{"formula": "Zr₂N₂Se", "sg": "P3̄m1, trigonal", "xc": "r²SCAN+rVV10", "computed energy gap [eV]": 0.64}
{"formula": "Y₄SnN₂S", "sg": "P6̄m2, hexagonal", "xc": "PET-MAD-S 1.6 (machine-learned potential)", "compression modulus [GPa]": 102}
{"formula": "BaBi₂F₁₁", "sg": "Ibam, orthorhombic", "xc": "r²SCAN", "density of states at the Fermi level with spin-orbit coupling [per eV per atom]": 0.25}
{"formula": "cubic LaSb(100)/cubic HfN(100)", "xc": "r²SCAN+rVV10", "separation work [J/m²]": 1.48, "shortest interfacial contact distance [Å]": 2.85, "work function difference (LaSb minus HfN) [eV]": 1.61}
{"formula": "NbRhP", "sg": "Pnma, orthorhombic", "xc": "r²SCAN", "niobium electric field gradient (V_zz) [×10²¹ V/m²]": -4.44, "EFG asymmetry parameter η at the Nb site": 0.22, "magnitude of C_Q(Nb) [MHz]": 34.4, "position of the highest-frequency peak in the niobium NQR spectrum [MHz]": 5.70, "rhodium electric field gradient (V_zz) [×10²¹ V/m²]": 1.82, "EFG asymmetry parameter η at the Rh site": 0.17}
{"formula": "niobium diarsenide (NbAs₂)", "sg": "C2/m, monoclinic", "case": "+1.5% equibiaxial strain in (001)", "measured": "unstrained NbAs2 (C2/m): volume 18.01 Å³/atom (295 K, diffraction)", "xc": "PET-OMat-S+D3(BJ) (machine-learned potential)", "cell volume per atom [Å^3/atom]": 18.1}
{"formula": "ZnGa₃ON₃", "sg": "P1, triclinic", "case": "Vac(Zn) center, 1a site at (0.16, 0.82, 0.25)", "xc": "r²SCAN with HSE06 band edges", "(−2/−1) defect level above the top of the valence band [eV]": 1.84, "(−2/−1) defect level below the bottom of the conduction band [eV]": 0.77}
{"formula": "K₂Te₂O₇", "sg": "Imma, orthorhombic", "xc": "r²SCAN shifted to the HSE06 gap", "computed E_onset − E_g [eV]": 0.78, "direct absorption onset at α = 10 μm⁻¹ [eV]": 3.85, "absorption coefficient at 589 nm from direct transitions [per μm]": 0.00, "ideal PCE at 0.5 μm absorber thickness (direct transitions only) [%]": 3.8}
{"formula": "LaCoSeO6", "sg": "P312", "xc": "r²SCAN+U", "remark": "signs depend on the cell's orientation", "piezoelectric charge coefficient d14 [pC/N]": -4.9, "piezoelectric charge coefficient d22 [pC/N]": -2.6}
{"formula": "hexagonal Sc₂O₂S(0001)/tetragonal CdZnTe₂(112) [zincblende (110)] stack", "xc": "r²SCAN+rVV10 with HSE06 band edges", "barrier height for holes going from Sc₂O₂S to CdZnTe₂ [eV]": -1.13, "barrier height for electrons going from CdZnTe₂ to Sc₂O₂S [eV]": 0.59}
{"formula": "orthorhombic P(010)/rhombohedral CuInO₂(011̄2) stack", "xc": "r²SCAN+rVV10 with HSE06 band edges", "barrier height for holes going from P to CuInO₂ [eV]": 0.83, "barrier height for electrons going from CuInO₂ to P [eV]": -0.46}
{"formula": "Zr3Ta2Ga3", "sg": "P63/mcm", "case": "(11-22) surface", "xc": "r²SCAN+rVV10", "work function [eV]": 4.01}
{"formula": "K₃Zn₂NiF₉", "sg": "P3̄m1, trigonal", "xc": "r²SCAN+U shifted to the HSE06 gap", "n(0)": 1.49, "optical dielectric constant": 2.21, "index of refraction n for 589 nm light": 1.50, "birefringence Δn at long wavelengths": 0.001, "optical birefringence at 589 nm": 0.001, "constringence": 87}
{"formula": "Hf₆AgAs₂", "sg": "P6̄2m, hexagonal", "xc": "r²SCAN", "density of states at the Fermi level with spin-orbit coupling [per eV per atom]": 0.63}
{"formula": "Ca₂PdZn₇", "sg": "P4̄m2, tetragonal", "xc": "r²SCAN", "compression modulus [GPa]": 68}
{"formula": "BiInTa2O8", "sg": "P-1", "xc": "r²SCAN", "elastic constant C44 [GPa]": 54.6, "elastic constant C55 [GPa]": 76.8, "elastic constant C66 [GPa]": 80.0, "elastic constant C14 [GPa]": 20.2, "elastic constant C15 [GPa]": 2.5, "elastic constant C16 [GPa]": 10.2}
{"formula": "KCuHfS₃", "sg": "Cmcm, orthorhombic", "case": "mobile holes (h⁺)", "xc": "r²SCAN with spin–orbit coupling", "remark": "The undoped crystal's own electrons and holes change the coefficient by 10 μV/K or more up to 10¹⁸ per cm³ at 900 K, and the second set's often at heavier doping and lower temperature too. Those values hang on the gap, and on giving electrons and holes the same relaxation time. r2SCAN usually makes a gap too narrow. HSE06 gives these bands a gap of 1.64 eV", "largest ratio of power factor to scattering time at room temperature [×10¹⁰ W/(m K² s)]": 8.4, "largest ratio of power factor to scattering time at 600 K [×10¹⁰ W/(m K² s)]": 16, "largest ratio of power factor to scattering time at 900 K [×10¹⁰ W/(m K² s)]": 23}
{"formula": "MgP₂", "sg": "Cmce, orthorhombic", "xc": "r²SCAN with spin–orbit coupling", "remark": "The undoped crystal's own electrons and holes change the coefficient by 10 μV/K or more up to 10¹⁸ per cm³ at 900 K, and the second set's often at heavier doping and lower temperature too. Those values hang on the gap, and on giving electrons and holes the same relaxation time. r2SCAN usually makes a gap too narrow. HSE06 gives these bands a gap of 1.30 eV", "intrinsic thermopower at 600 K with a scattering rate proportional to the density of states [uV/K]": -795, "intrinsic thermopower at 900 K with a scattering rate proportional to the density of states [uV/K]": -534}
{"formula": "Ba2Ir2Ge2B", "sg": "C2/m", "xc": "r²SCAN", "density of states at the Fermi energy [per eV per atom]": 0.33}
{"formula": "Mg₄NiRh₃", "sg": "R3̄m, rhombohedral", "xc": "r²SCAN", "Fermi-level DOS projected onto Ni 3d orbitals (per eV per Ni atom)": 0.62, "Fermi-level DOS projected onto Rh 4d orbitals (per eV per Rh atom)": 0.60}
{"formula": "Ir6Ga3Sn2B2", "sg": "P-62m", "xc": "r²SCAN", "compression modulus [GPa]": 208}
{"formula": "In₂GaP₂As", "sg": "Cm, monoclinic", "xc": "optB88-vdW", "cell volume per atom [Å^3/atom]": 25.7}
{"formula": "HgCdSe2", "sg": "Cm", "case": "electrons", "xc": "r²SCAN with spin–orbit coupling", "remark": "The undoped crystal's own electrons and holes change the coefficient by 10 μV/K or more up to 10¹⁸ per cm³ at 600 K and up to 10¹⁹ at 900 K, and the second set's often at heavier doping and lower temperature too. Those values hang on the gap, and on giving electrons and holes the same relaxation time. r2SCAN usually makes a gap too narrow. HSE06 gives these bands a gap of 0.54 eV", "maximum PF/τ at room temperature with a Seebeck coefficient of at least 100 μV/K in magnitude [×10¹⁰ W/(m K² s)]": 0.46, "maximum PF/τ at 600 K with a Seebeck coefficient of at least 100 μV/K in magnitude [×10¹⁰ W/(m K² s)]": 1.6, "maximum PF/τ at 900 K with a Seebeck coefficient of at least 100 μV/K in magnitude [×10¹⁰ W/(m K² s)]": 3.3}
{"formula": "elemental sulfur (S)", "sg": "P3₂21, trigonal", "xc": "r²SCAN+rVV10 and r²SCAN", "frequency of the strongest IR mode [cm⁻¹]": 427, "intensity of the strongest IR band [km/mol]": 2.04, "total integrated IR intensity [km/mol]": 4.55, "frequency of the highest polar LO mode [cm⁻¹]": 501}
{"formula": "Ti5Sn3", "sg": "P63/mcm", "case": "Au substituting for Sn, 1 in 12", "xc": "HSE06", "D(E) averaged from about 0.4 eV below to about 0.4 eV above E_F [states/eV per atom]": 0.495}
{"formula": "CuTaTe₃", "sg": "Pnma, orthorhombic", "xc": "r²SCAN+rVV10", "copper electric field gradient (V_zz) [×10²¹ V/m²]": 3.04, "EFG asymmetry parameter η at the Cu site": 0.02, "magnitude of C_Q(Cu) [MHz]": 16.2, "position of the highest-frequency peak in the copper NQR spectrum [MHz]": 8.09, "tantalum electric field gradient (V_zz) [×10²¹ V/m²]": -13.3, "EFG asymmetry parameter η at the Ta site": 0.58}
{"formula": "Fe₂RhPt₈", "sg": "C2/m, monoclinic", "xc": "r²SCAN", "plasma energy ħω_p [eV]": 4.04, "square root of the mean-square Fermi velocity [×10⁵ m/s]": 3.29, "bulk resistivity × electron mean free path [×10⁻¹⁶ Ω m²]": 11.7, "lowest free-carrier plasma energy [eV]": 3.35, "maximum plasma energy ħω_p [eV]": 4.57, "resistivity × MFP along the best axis [×10⁻¹⁶ Ω m²]": 8.76}
{"formula": "TbAu₂Al₂", "sg": "P4/nmm, tetragonal", "xc": "r²SCAN", "terbium 5d occupation number per atom": 2.1, "Tb 5d-band center vs. E_F (occupied states) [eV]": -2.30, "gold 5d occupation number per atom": 9.6, "Au 5d-band center vs. E_F (occupied states) [eV]": -5.63, "aluminum 3p occupation number per atom": 2.4, "Al 3p-band center vs. E_F (occupied states) [eV]": -3.36}
{"formula": "BaAg₂SnS₄", "sg": "I4̄2m, tetragonal", "xc": "r²SCAN+rVV10", "elongation ratio of the Wulff shape": 1, "flatness of the Wulff construction": 1.06, "fractional area of the dominant set of symmetry-equivalent faces on the Wulff polyhedron [%]": 46, "weighted surface energy γ̄ (Wulff shape) [J/m²]": 0.50, "formation energy at a particle size of 5 nm [eV/atom]": -0.823, "ECS sphericity": 0.89}
{"formula": "CuAl₂CrTi₂S₈", "sg": "Cm, monoclinic", "xc": "r²SCAN+U and HSE06", "remark": "signs depend on the cell's orientation", "piezoelectric charge coefficient d11 [pC/N]": 1.7, "piezoelectric charge coefficient d12 [pC/N]": -1.0, "piezoelectric charge coefficient d13 [pC/N]": -0.2, "piezoelectric charge coefficient d15 [pC/N]": 2.9, "piezoelectric charge coefficient d24 [pC/N]": 1.4, "piezoelectric charge coefficient d26 [pC/N]": -5.4}
{"formula": "hexagonal perovskite Ba₃MgSb₂O₉", "case": "Mg(Ba) center, 4f position, fractional coordinates 1/3, 2/3, 0.09", "xc": "r²SCAN with HSE06 band edges", "(0/+1) defect level above the top of the valence band [eV]": 0.68, "(0/+1) defect level below the bottom of the conduction band [eV]": 4.14, "(−2/0) defect level above the top of the valence band [eV]": 4.15, "(−2/0) defect level below the bottom of the conduction band [eV]": 0.66}
{"formula": "LiCaGaP2", "sg": "C2/m", "xc": "r²SCAN shifted to the HSE06 gap", "n(0)": 2.86, "optical dielectric constant": 8.19, "index of refraction n for 589 nm light": 3.24, "birefringence Δn at long wavelengths": 0.143, "optical birefringence at 589 nm": 0.161, "direct absorption onset at α = 1 μm⁻¹ [eV]": 1.83}